Calculated properties

## In3AlP4 in P3m1
PBEsol results
wavenumber of the lowest-lying optical phonon at the Brillouin zone centre (negative if imaginary): 43.83 cm^-1
mean coefficient of linear thermal expansion at T = 300 K: 3.790 ×10⁻⁶ K⁻¹
basal-plane linear expansion coefficient α⊥ at 300 K: 3.806 ×10⁻⁶ K⁻¹
linear thermal expansion coefficient parallel to the c axis at 300 K: 3.757 ×10⁻⁶ K⁻¹
Grüneisen parameter at 300 K: 0.525
heat capacity Cp at 300 K: 177.92 J/(mol K)

## AlBNP in P3m1
PBEsol results
standard entropy at 298.15 K: 45.48 J/(mol K)

## hexagonal Ti-Sn compound Ti2Sn in P63/mmc
PBEsol results
standard entropy at 298.15 K: 95.34 J/(mol K)

## cubic Ir2P (iridium phosphide) in Fm-3m
PET-OMAD-S (machine-learned potential) results
wavenumber of the lowest-lying optical phonon at the Brillouin zone centre (negative if imaginary): 182.1 cm^-1
mean coefficient of linear thermal expansion at T = 300 K: 6.039 ×10⁻⁶ K⁻¹
Grüneisen parameter at 300 K: 1.976
heat capacity Cp at 300 K: 68.67 J/(mol K)
standard entropy at 298.15 K: 91.98 J/(mol K)

## TiAlRu2 in P4/mmm
PBEsol results
standard entropy at 298.15 K: 104.28 J/(mol K)

## argutite (GeO2)
PET-OMAD-S (machine-learned potential) results
mean coefficient of linear thermal expansion at T = 300 K: 5.538 ×10⁻⁶ K⁻¹
Grüneisen parameter at 300 K: 1.195
heat capacity Cp at 300 K: 52.50 J/(mol K)
standard entropy at 298.15 K: 42.66 J/(mol K)
lab value: linear thermal expansion coefficient 4.51 10⁻⁶/K (tetragonal, 300 K, directional average), Grüneisen parameter 1.166 (rutile, 293 K, thermal, from Hill average bulk modulus, ultrasonic pulse), heat capacity 50.166 J/(mol K) (tetragonal, 298 K), standard entropy 9.5 cal/(mol K) (tetragonal, 298 K)

## hexagonal Mo2P3 (molybdenum phosphide) in P-6m2
PBEsol, quasi-harmonic to first order, at constant pressure, with the electrons' part, if any results
PBEsol specific heat at constant pressure at 300 K: 104.5 J/(mol K)

## cubic BaNb2Si3O12 in P213
a learned potential, harmonic, at constant volume, on a structure that the potential relaxed and DFT didn't results
MLIP harmonic CV(298 K): 302 J/(mol K)

## rock-salt RbCl in Fm-3m
PBEsol results
mean coefficient of linear thermal expansion at T = 300 K: 37.13 ×10⁻⁶ K⁻¹
Grüneisen parameter at 300 K: 1.603
heat capacity Cp at 300 K: 51.62 J/(mol K)
standard entropy at 298.15 K: 95.06 J/(mol K)
lab value: linear thermal expansion coefficient 36 10⁻⁶/K (300 K), Grüneisen parameter 1.57 (NaCl structure, 298 K, thermal expansion data), heat capacity 12.27 cal/(mol K) (273 to 293 K), standard entropy 94.6 J/(mol K) (298.15 K)

## B2 ScRu in Pm-3m
PBEsol results
mean coefficient of linear thermal expansion at T = 300 K: 8.914 ×10⁻⁶ K⁻¹
Grüneisen parameter at 300 K: 1.670
heat capacity Cp at 300 K: 48.52 J/(mol K)
standard entropy at 298.15 K: 63.32 J/(mol K)

## cubic LiTiO2 (lithium titanium oxide) in Fd-3m, double counting: following, kelvin: 600
PBEsol+DMFT at 600 K results
DMFT magnetic-ion character of the band-edge states (lesser of the two edge values, 0 if there is no gap or a broad band defines it): 0.0 %
electronic heat capacity coefficient by DMFT: 8.4 mJ/(mol K²)

## zinc-blende GaAs in F-43m
PBEsol results
mean coefficient of linear thermal expansion at T = 300 K: 6.077 ×10⁻⁶ K⁻¹
Grüneisen parameter at 300 K: 0.744
heat capacity Cp at 300 K: 46.70 J/(mol K)
standard entropy at 298.15 K: 66.20 J/(mol K)
lab value: linear thermal expansion coefficient 6 10⁻⁶/K (298 K), Grüneisen parameter 0.72 (298 K), heat capacity 50.6 J/(mol K) (zincblende, 300 K), standard entropy 64.2 J/(mol K) (298 K)